First-principles data

When tetragonal Ag1 Sb2 Y1 (space group P4/nmm, No. 129) is calculated with r²SCAN+rVV10, the D_calc is 7.55 g cm⁻³, the decomposition energy (negative if stable) is -18 meV per atom, the crystal binding energy relative to isolated atoms is 4.00 eV per atom and the total DOS at the Fermi energy is 0.27 per eV per atom. When Li2MnP2 (space group I-42d) is calculated with r²SCAN, the rms Fermi velocity is 3.61 10⁵ m/s and the ω_p²(majority spin) − ω_p²(minority spin) is 4.4 eV². When Lu2AuIn (space group Fm-3m) is calculated with r²SCAN, the D_calc is 11.84 g cm⁻³, the crystal binding energy relative to isolated atoms is 4.29 eV per atom and the total DOS at the Fermi energy is 0.40 per eV per atom. When trigonal C1 N2 Nb1 Ta2 (space group P3m1, No. 156) is calculated with optB86b-vdW, the DOS within ~0.2 eV of EF is 0.410 states/eV per atom. We ran GGA-PBEsol on c-BP (external pressure of 2 GPa) and found that its atomic volume is 11.4 Å³ per atom. When BP (F-43m) at ambient pressure is measured, the volume is 11.77 Å³/atom (diffraction). We ran r²SCAN on cinnabar (HgS) and found that its K0 is 17 GPa. In experiments on it, the bulk modulus is 19.4 GPa (α (cinnabar), 298 K). When hexagonal Sn1 Y1 Zn1 (space group P6_3/mmc, No. 194) is calculated with r²SCAN, the ΔEf is -0.61 eV per atom. We ran rev-vdW-DF2 on hexagonal Li1 N1 Sn1 (space group P6_3mc, No. 186) and found that its net magnetic moment μ is 0.00 μB per atom. We ran r²SCAN on trigonal F3 Hg1 Zn1 (space group P-31m, No. 162) and found that its Fröhlich coupling constant for electrons is 3.11, its binding energy of the large electron polaron is 120.4 meV, its Fröhlich polaron coupling constant αh of valence-band holes is 5.78, its mean LO-phonon energy ELO is 37 meV, its high-frequency dielectric constant ε∞ used in the polaron model is 2.81 and its static dielectric constant ε0 in the Fröhlich polaron model is 7.9. We ran r²SCAN on Mn3Bi2 (space group Ibam) and found that its site magnetic moment (max.) is 4.32 Bohr magnetons, its net magnetization is 0.51 T and its absolute DOS spin polarization at EF is 79 %. When trigonal C1 N2 Ti2 V1 (space group P3m1, No. 156) is calculated with PET-MAD-S 1.6 (machine-learned potential), the frequency of the lowest Γ-point optical mode (negative values denote imaginary frequencies) is 157.2 cm^-1. We ran PBEsol+D3 on tetragonal Al2 As1 In1 P2 (space group I-4m2, No. 119) and found that its hole effective mass (harmonic mean over directions) is 0.241 m0.